At the GFN1-xTB (tight binding) level, WS2 [P63/mmc] (+4.5% biaxial strain in the (0001) plane) shows a volume per atom of 18.3 A^3/atom. In experiments on unstrained WS2 (P63/mmc), the volume is 17.68 Å³/atom (diffraction).
At the r²SCAN level, Hf2TiN4 [R3m, No. 160] shows a volume per atom of 12.5 A^3/atom.
At the HSE level, PbSnO2 [Pmma] shows a calculated bandgap of 0.89 eV.
According to r²SCAN, GdPd3S4 [Pm-3n, No. 223] has a largest local moment of 6.96 μ_B, a magnetic polarization J of 0.53 T, an absolute DOS spin polarization at E_F of 12 % and an energy of the lowest non-ferromagnetic order relative to the ferromagnetic state of 1 meV per magnetic atom.
According to r²SCAN, CoCr5S8 [P-1, No. 2] has a ρ_calc of 4.20 g/cm^3, an E_compound − E_competing phases of 17 meV per atom and an E_coh per atom of 4.23 eV per atom.
According to PET-OMat-S+D3(BJ) (machine-learned potential), an isolated sheet of Zn2NCl [R3m, No. 160] (3 layers) has a cleavage energy of 0.36 J/m².
According to optB86b-vdW, Rb2Na2In2O3 [P-1, No. 2] has a volume per atom of 22.9 A^3/atom.
At the r2SCAN+rVV10 level, Cs2Ti2O5 [C2/m, No. 12] shows a ρ_calc of 4.63 g/cm^3, an E_compound − E_competing phases of -15 meV per atom and an E_coh per atom of 5.80 eV per atom.
According to PBEsol, HfO2: polar orthorhombic HfO2 with 1 Al added, and 1 Hf and 2 O removed, in charge state +1, structure 73240c has a ΔE vs. initial structure of 0.05 eV.
According to GGA-PBEsol, ordered HgS0.5Se0.5 [P3m1, No. 156] has a min. optical phonon freq. at Γ (imag. as negative) of 21.03 1/cm.
According to PET-OMAD-S (machine-learned potential), zinc-blende InAs [F-43m, No. 216] has a polycrystalline longitudinal sound velocity of 4.003 km/s, a transverse wave speed c_T in a polycrystalline solid of 2.173 km/s and a Debye temperature from elastic constants of 236.9 K. As measured, it has a longitudinal speed of sound of 4.2 km/s, a transverse speed of sound of 2.35 km/s and a Debye temperature of 249 K (bulk value).
According to r²SCAN, CsCrCl3 [Pm-3m] has a heat of formation of -1.81 eV per atom.
According to r²SCAN, Na2Nb3SbO11 [C2/m] (no spin) has a heat of formation of -2.49 eV per atom.
According to MACE-MPA-0+D3(BJ) (machine-learned potential), Hf4SiGe3O16 [P-43m] has a volume per atom of 24.9 A^3/atom.
At the r²SCAN level, omega-Ti (-0.5% biaxial strain in the (0001) plane) (remark: without LO-TO splitting) shows an ω_max(Γ) of 236 1/cm.
According to GGA-PBEsol, AlBP2 [R3m, No. 160] (-1.5% biaxial strain in the (11-20) plane) has a polycrystalline shear modulus in the Voigt-Reuss-Hill approximation of 72.62 GPa, a VRH-averaged elastic modulus E of 180.8 GPa, an energy relative to the unstrained structure of 6.321 meV per atom, a mean in-plane normal stress in the tension-positive convention of -4.160 GPa and a Poisson's ratio (Voigt–Reuss–Hill average) of 0.245.
According to HSE, Zn2NI [Pnma, No. 62] has a calculated lowest direct bandgap of 2.99 eV.
According to HSE06+D3, B2Se2S [Cmcm] has a calculated lowest direct bandgap of 2.23 eV, a ρ_calc of 3.59 g/cm^3 and an E_compound − E_competing phases of 171 meV per atom.
According to r²SCAN, Li5Ni3O8 [P2/m, No. 10] has a ρ_calc of 4.47 g/cm^3, an E_compound − E_competing phases of 44 meV per atom, an E_coh per atom of 4.38 eV per atom and a density of states at the Fermi level of 0.03 per eV per atom.
At the GGA-PBEsol level, rock-salt NaBr [Fm-3m] shows a volume per atom of 25.9 A^3/atom. When it is measured, the volume is 26.64 Å³/atom (diffraction).
According to PET-MAD-S 1.6 (machine-learned potential), Heusler LiPd2Ge [Fm-3m] (-2% uniaxial strain along [001]) has a volume per atom of 13.7 A^3/atom.
At the HSE level, Rb2MnGeCl6 [Fm-3m, No. 225] shows a magnetic moment per atom of 0.00 μ_B/atom.
At the phonons alone in PBEsol, at 300 K level, LaB6 [Pm-3m] shows an electron MFP at 300 K of 24.4 nm.
According to DD-r2SCANH with spin-orbit coupling, SrPa2O6 [Immm, No. 71] has a calculated bandgap of 4.92 eV.
At the GGA-PBEsol level, half-Heusler ScNiSb (+1.5% biaxial strain in the (001) plane) (remark: without LO-TO splitting) shows an ω_max(Γ) of 249 1/cm.
According to r²SCAN, Cr3BC [Cmcm, No. 63] has an absolute DOS spin polarization at E_F of 0.0 %.
According to MACE-MPA-0 (machine-learned potential), zinc-blende SiC (-1.6% uniaxial strain along [110]) has an energy relative to the unstrained structure of 3.434 meV per atom and a uniaxial stress σ (positive in tension) of -6.555 GPa.
According to r²SCAN, Tc2BH [Cmcm, No. 63] has a ρ_calc of 9.57 g/cm^3, an E_coh per atom of 5.40 eV per atom and a density of states at the Fermi level of 0.534 per eV per atom.
According to GGA-PBE, wurtzite BAs [P6_3mc, No. 186] has an elastic stiffness c13 of 23.43 GPa, an elastic stiffness c33 of 356.6 GPa, an elastic stiffness c44 of 105.7 GPa, a Poisson's ratio (Voigt–Reuss–Hill average) of 0.137, a H_V (empirical estimate) of 19.12 GPa and a polycrystalline longitudinal sound velocity of 7.681 km/s. As measured, BAs (cubic, F-43m) has a Poisson's ratio of 0.22. As measured, BAs (sphalerite, F-43m) has a microindentation hardness of 19 GPa (approximate value).
According to r2SCAN+U, LiFe3Cr2O8 [Imm2] has a heat of formation of -2.01 eV per atom.
According to r²SCAN, InSn3 [I4/mmm] (remark: doubtful: the k-mesh, or the interpolation on it, may be too coarse) has a density of states N(E) averaged over approximately E_F ± 0.4 eV of 0.449 states/eV per atom.
At the r²SCAN level, Ac2MgTiO6 [C2/m, No. 12] shows a ρ_calc of 8.14 g/cm^3, an E_compound − E_competing phases of -59 meV per atom and an E_coh per atom of 6.61 eV per atom.